DFT results

r²SCAN predicts that corundum-type In2O3 (T = 600 K) has a frequency below which phonons contribute 50% of κL of 59 cm^-1 and a frequency below which phonons contribute 90% of κL of 173 cm^-1.
HSE06+SOC gives holes in AuPS4 in P-1 a maximum PF/τ at 300 K of 4.5 ×10¹⁰ W/(m K² s), a maximum PF/τ at 600 K of 11 ×10¹⁰ W/(m K² s) and a maximum PF/τ at 900 K of 16 ×10¹⁰ W/(m K² s).
PBEsol+DMFT at 600 K with a fixed double counting, paramagnetic predicts that Dy6CoTe2 in Amm2, No. 38 (remark: 4f levels left out; 4f moments left out) has a DMFT spectral gap in the paramagnetic state of 0.0 eV, a m*/m_band (DMFT) of 1.04, an electronic specific heat coefficient γ per formula unit from dynamical mean-field theory of 24.3 mJ/(mol K²), a maximum DMFT instantaneous local moment √⟨m_z²⟩ of 1.46 μB and a largest persistent on-site moment along one axis in the paramagnetic DMFT solution of 0.15 μB.
r²SCAN gives ordered Cd0.8Zn0.2S in R3m, No. 160 an n-type DOS effective mass of 0.17 m0, an effective density of states in the conduction band at 300 K of 1.7e+18 per cm³, an energy difference between the first and second conduction bands of 0.99 eV, a hole effective mass mp* of 1.0 m0, a hole DOS mass mdh of 1.9 m0 and a Nv at 300 K of 6.5e+19 per cm³.
HSEsol predicts that Rb2O8IBr in I-4m2 (at 7.5 GPa) has a calculated lowest direct band-gap energy E_dir of 4.623 eV.
r2SCAN+rVV10 gives Sc5SiTe5 in C2/m, No. 12 an average atomic basin volume of scandium from Bader analysis of 11.9 Å3, an average atomic basin volume of silicon from Bader analysis of 33.1 Å3 and an average atomic basin volume of tellurium from Bader analysis of 39.0 Å3.
HSE predicts that Pb2Bi2O2S3 in C2/m, No. 12 has a calculated minimum direct band gap of 1.78 eV.
r²SCAN predicts that the (11-22) surface of Sc5Ga3 in P63/mcm (ending in Ga over 2 Sc) has a shift of the outer Ga atoms toward the vacuum, relative to the slab midplane of -0.36 angstrom.
r2SCAN+rVV10 predicts that BaAl2S4 in I422, No. 97 (remark: without LO-TO splitting) has an ω_max(Γ) of 518 cm^-1.
HSE gives C30H24MnN4O8 in P-1 a calculated minimum direct band gap of 2.58 eV.
r2SCAN+U gives RbPb2UBr8 in P2/m, No. 10 a mean Bader charge on rubidium atoms of 0.85 e, a mean Bader charge on lead atoms of 1.24 e, a mean Bader charge on uranium atoms of 2.04 e and a mean Bader charge on bromine atoms of -0.67 e.
r²SCAN gives YCu4P3 in P4/nmm, No. 129 a volume-normalized absorption cross section of a small nanosphere in water (400–700 nm) of 11 μm²/μm³ and a volume-normalized absorption cross section of a small nanosphere in water (700–1350 nm) of 3.6 μm²/μm³.
HSE gives a vacancy of O next to a vacancy of O in wurtzite ZnO in P63mc (remark: shallow levels aren't counted) a minimum stable charge of 0 e.
r²SCAN gives a neutral Hf vacancy in HfTi3P2 in I4mm (Hf-rich) a ΔEf without atomic relaxation of 3.68 eV.
r²SCAN predicts that γ-brass Cu5Zn8 has a Drude plasma frequency of 6.1 eV, an rms Fermi velocity of 1.14 ×10⁶ m/s, an electron–phonon coupling-weighted log-average phonon energy ħω_log of 13 meV, an Allen–Dynes root-mean-square phonon frequency ω2 of 16 meV, a product λ⟨ω²⟩ of electron-phonon coupling strength and mean-square phonon energy of 51 meV² and a phonon energy ħω where cumulative λ(ω) reaches λ/2 of 13 meV.
r2SCAN+rVV10 shifted to the HSE06 gap predicts that CsSnICl2 in P21/m, No. 11 has a zero-frequency electronic refractive index of 2.05, an electronic dielectric constant of 4.20, a n(589 nm) of 2.21, a Δn (long-wavelength limit) of 0.476, a birefringence Δn at 589 nm of 0.753 and an energy at which direct absorption first reaches 1 per micrometre of 3.11 eV.
AM05 gives Ta4AlC3 MAX phase a single-crystal elastic constant C33 of 392 GPa, a single-crystal elastic constant C44 of 186 GPa and a single-crystal elastic constant C66 of 155 GPa.
r²SCAN gives LaPt5Si3 in Cmcm, No. 63 a DOS at EF with SOC of 0.30 per eV per atom and an E_coh (SOC) of 5.78 eV atom⁻¹.
r2SCAN+rVV10 with HSE06 band edges predicts that Fm-3m NiO(100) on Fd-3m Ge(100) has a valence band lineup (NiO measured from Ge) of -1.65 eV and a conduction band lineup (NiO measured from Ge) of 2.31 eV.
r2SCAN shifted to the HSE06 gap gives La2Cd2SbPO2 in P4mm, No. 99 a calculated absorption onset relative to the band gap of 0.48 eV, an energy at which direct absorption first reaches 10 per micrometre of 2.49 eV, a direct absorption coefficient at 589 nm of 1.7 per μm and a η_max of an ideal 0.5 μm thick solar cell (direct transitions only) of 22.8 %.
HSE12+SOC gives Rh2NiGa3(110) surface in P4/mmm, No. 123 (film thickness 8.5 Å) (remark: doubtful: it includes the strain energy of another functional's geometry) a surface energy per unit area of 1.32 J/m².
HSE06+SOC predicts that holes in CuAlTeS in I212121, No. 24 has a Seebeck coefficient α for a doping density of 1e+18/cm³ at 900 K of 752 μV/K, a Seebeck coefficient α for a doping density of 1e+19/cm³ at 900 K of 554 μV/K, a Seebeck coefficient α for a doping density of 1e+20/cm³ at 900 K of 362 μV/K and a Seebeck coefficient α for a doping density of 1e+21/cm³ at 900 K of 182 μV/K.
r²SCAN gives PbHfO3 in R3m, No. 160 (-2.25% biaxial strain in (0001), no Poisson relaxation) a calculated lowest direct band-gap energy E_dir of 3.428 eV. When unstrained PbHfO3 (perovskite, Pbam) is measured, the band gap is 3.4 eV (optical measurement).
r²SCAN gives Cr5Mn in Cmmm, No. 65 an average volume per atom of 13.3 Å^3/atom.